Simulation summary

CN (No. 58), -1.5% (010) biaxial strain by r²SCAN -> cell volume per atom 6.0 Å³/atom
HfTe3 (P21/m) by r²SCAN+D3(BJ) -> cell volume per atom 29.1 Å³/atom
ordered ScBr0.5Cl2.5 (No. 1) by HSE06+D3 -> cell volume per atom 27.9 Å³/atom
Ga2TeSe2 (No. 9) by r²SCAN+rVV10 -> cell volume per atom 26.5 Å³/atom [experiment: Ga2TeSe2 (I41md): volume 28.26 Å³/atom (diffraction)]
Na2Fe2NpO6 (No. 8) by r²SCAN+U -> cell volume per atom 12.9 Å³/atom
beta-NaCaAlF6 by r²SCAN -> cell volume per atom 12.9 Å³/atom [experiment: volume 12.95 Å³/atom (diffraction)]
Nb2Pd9Sb (No. 123) by r²SCAN -> cell volume per atom 15.7 Å³/atom
Li3Pu2ZrS6 (No. 12) by r²SCAN -> cell volume per atom 20.4 Å³/atom
Sc4Rh4Te3S (No. 215) by GGA-PBEsol -> cell volume per atom 19.3 Å³/atom
ZrPt7 (No. 225), ε_[111] = -3%, uniaxial by EAM (force field) -> cell volume per atom 16.1 Å³/atom
Ta3Cr (No. 71) by GGA-PBEsol -> cell volume per atom 16.1 Å³/atom
C6H8B2Te4 (No. 2), external pressure of 2 GPa by HSE06+D3 -> cell volume per atom 14.4 Å³/atom
Sr2YGaTe5 (No. 36) by r²SCAN+rVV10 -> cell volume per atom 33.0 Å³/atom
SrMgBr4 (No. 10) by r²SCAN+rVV10 -> cell volume per atom 31.4 Å³/atom
CdLa3O (Pm-3m), +1% uniaxial strain along [110] by r²SCAN -> cell volume per atom 26.4 Å³/atom
Mn5ZnGa4 (No. 123) by r²SCAN -> cell volume per atom 14.1 Å³/atom